When BiTeCl (space group P3m1) is calculated with r2SCAN+rVV10, the electron mass (in the ab plane) is 0.16 m_e and the electron mass (along c) is 0.84 m_e. Experiment gives BiTeCl (P63mc) an electron mass of 0.191 m_e (doped, in the basal plane, Shubnikov-de Haas oscillations).